compound & symmetry & system & theory & remark & result & measured \\
\hline
Ba7GdAlZrTi6O24 & R3m & - & r2SCAN & - & ΔEf -3.42 eV/atom & - \\
spinel ZnFe2O4 & Fd-3m & - & HSE06 & - & calculated energy band gap 2.42 eV & band gap = 1.9 eV (spinel) \\
Y2Rh3Cu & R-3m & - & HSE06 & doubtful: it includes the strain energy of another functional's geometry & ΔEf -0.73 eV/atom & - \\
MgHfN2 & R-3m & - & r2SCAN & - & effective hole mass parallel to the ab plane 0.71 m_0; hole effective mass along the c axis 1.1 m_0 & - \\
vacancy-ordered double perovskite potassium hexachloropalladate(IV) & Fm-3m & - & r2SCAN & has imaginary modes; without LO-TO splitting & highest Γ-point phonon frequency 344 cm⁻¹ & - \\
YHfAu4 & P4/mmm & - & r2SCAN & - & intraband plasma frequency 3.86 eV; RMS Fermi velocity 6.63 ×10⁵ m/s; resistivity–mean free path product (ρλ) 22.5 ×10⁻¹⁶ Ω m²; min. plasma freq. 2.23 eV; max. plasma freq. 4.45 eV; resistivity scaling figure of merit ρλ for the best axis 17.0 ×10⁻¹⁶ Ω m² & - \\
BiPt4Te8 & R-3m & - & r2SCAN+rVV10 & - & lightness (L*) 80; a* (CIELAB colour) -2; b* value 3; CIELAB chroma C* 3 & - \\
Nb2O2(SO4)3 & Pna21 & - & r2SCAN & - & calculated Eg (direct) 3.56 eV & - \\
ErMn2Si2 & I4/mmm & - & r2SCAN & - & n(Er 5d) per atom summed over filled states 2.3; mean energy of the filled erbium 5d states measured from the Fermi level -2.82 eV; n(Mn 3d) per atom summed over filled states 5.9; mean energy of the filled manganese 3d states measured from the Fermi level -2.15 eV; n(Si 3p) per atom summed over filled states 3.1; mean energy of the filled silicon 3p states measured from the Fermi level -3.40 eV & - \\
InI & Cmcm & holes & HSE06 + SOC & - & S at carrier concentration 1e+18 cm⁻³ and T = 600 K 514 μV K⁻¹; S at carrier concentration 1e+19 cm⁻³ and T = 600 K 320 μV K⁻¹; S at carrier concentration 1e+20 cm⁻³ and T = 600 K 153 μV K⁻¹; S at carrier concentration 1e+21 cm⁻³ and T = 600 K 46 μV K⁻¹ & - \\
ordered Cs0.5Rb0.5O2 & C2/m & - & r2SCAN & - & Nv at room temperature 1.6e+20 per cm³; energy separation to the next valence band of the same spin 0.05 eV; energy offset to the valence-band maximum of the other spin channel 0.58 eV & - \\
Gd2H2I3Br & P3m1 & - & r2SCAN+rVV10 shifted to the HSE06 gap & - & long-wavelength refractive index 2.19; electronic contribution to the dielectric constant 4.78; real refractive index (589 nm) 2.26; Δn(λ → ∞) 0.030; birefringence (λ = 589 nm) 0.038; Abbe coefficient 23 & - \\
Ba4O3F2 & C2/m & p-type conduction & r2SCAN + SOC & The holes are so heavy that they may hop rather than move in bands, which the calculation assumes & S at carrier concentration 1e+18 cm⁻³ and T = 300 K 727 μV K⁻¹; S at carrier concentration 1e+19 cm⁻³ and T = 300 K 529 μV K⁻¹; S at carrier concentration 1e+20 cm⁻³ and T = 300 K 329 μV K⁻¹; S at carrier concentration 1e+21 cm⁻³ and T = 300 K 123 μV K⁻¹ & - \\
I-42d CdGeAs2(110) on P-4m2 AlInAs2(112) [zincblende (110)], fit 3 & - & - & r2SCAN+rVV10 with HSE06 band edges & not checked against measurements & valence band lineup (CdGeAs2 measured from AlInAs2) 0.25 eV; conduction band lineup (CdGeAs2 measured from AlInAs2) -0.70 eV & - \\
In6As5Sb & P-4m2 & - & r2SCAN+D3(BJ)-ATM & - & ΔEf -0.34 eV/atom & - \\
CuTaO3 & R-3c & - & r2SCAN+rVV10 & - & K0 242 GPa & - \\
a-Dy2Si2O7/SiGe3 interface & - & - & r2SCAN & a learned potential made the glass; this method failed its lab check & density ρ of the insulating film 5.435 g/cm^3; ε_inf (insulator) 2.987 & - \\
grossite (calcium dialuminate) & - & (110) slab, O-terminated, with Al beneath, from the bulk band edges & r2SCAN & - & surface ionization potential (IP) 6.47 eV & - \\
ZnSe (110)/LaRhO3 (100) heterojunction, fit 2 & - & - & r2SCAN+rVV10 with HSE06 band edges & - & valence band lineup (ZnSe measured from LaRhO3) -0.318 eV; conduction band lineup (ZnSe measured from LaRhO3) -0.123 eV & - \\
Ag3In2(AsO4)3 & C2/c & - & r2SCAN & - & ΔEf -1.26 eV/atom & - \\
Se & C2/c & +0.5% biaxial strain in the (001) plane & r2SCAN+D3(BJ) & - & volume per atom 29.6 Å3/atom & unstrained Se (P21/c): volume = 29.25 Å³/atom (150 K, diffraction) \\
Mg2CuAg & P4/mmm & - & r2SCAN & - & absorption cross section per unit volume of a small sphere in water from 400 to 700 nm 12 μm²/μm³; absorption cross section per unit volume of a small sphere in water from 700 to 1350 nm 3.1 μm²/μm³ & - \\
Mo (110)/WC (11-20) interface, fit 4 & - & - & r2SCAN+rVV10 & - & separation work 5.31 J m-2; shortest interatomic distance across the interface 2.06 Å; work function difference (Mo minus WC) -0.143 eV & - \\
Mg2Sb & C2/m & 121Sb Mössbauer spectrum & r2SCAN & - & Sb Mössbauer isomer shift with respect to InSb 0.28 mm/s; eQV_zz(Sb) 1.83 mm/s; electric field gradient (EFG) Vzz at antimony nuclei -4.17 ×10²¹ V/m²; antimony electric field gradient (EFG) asymmetry parameter 0.79 & - \\
hexagonal monocalcium aluminate & - & (11-20) slab, Ca6O6-terminated, with O beneath, from the bulk band edges & r2SCAN & - & surface EA 0.66 eV & - \\
Pd2Cu3Hg2 & Cmcm & (010) slab & r2SCAN & - & workfunction 4.22 eV & - \\
Ba2LaPtO6 & Fm-3m & - & r2SCAN & - & highest NQR transition frequency for O 1.61 MHz & - \\
Fddd Sc2Te3(001) on F-43m BAs(110) & - & - & r2SCAN+rVV10 with HSE06 band edges & - & valence band lineup (Sc2Te3 measured from BAs) 0.55 eV; conduction band lineup (Sc2Te3 measured from BAs) -0.88 eV & - \\
BaPdCuSi2 & I-4m2 & - & r2SCAN & - & n(Si 3p) per atom summed over filled states 3.2; mean energy of the filled silicon 3p states measured from the Fermi level -2.69 eV & - \\
HfNi6Ge4 & P-6m2 & - & r2SCAN & - & DOS at the Fermi level 0.63 per eV per atom & - \\
TiSi2O6 & C2/c & (100) slab, terminated by half a layer of O, with Si, half a layer of O and O beneath, from the bulk band edges & HSE06 & - & surface ionization potential (IP) 9.37 eV & - \\
BaZrO3 & I4/mcm & Al on Zr's site, in the growth that favours it most & r2SCAN with HSE06 band edges & - & formation energy (charge +3, Fermi level at VBM) 1.11 eV; formation energy (charge +1, Fermi level at VBM) 0.97 eV; formation energy (charge 0, Fermi level at VBM) 1.77 eV; formation energy (charge -1, Fermi level at VBM) 2.71 eV & - \\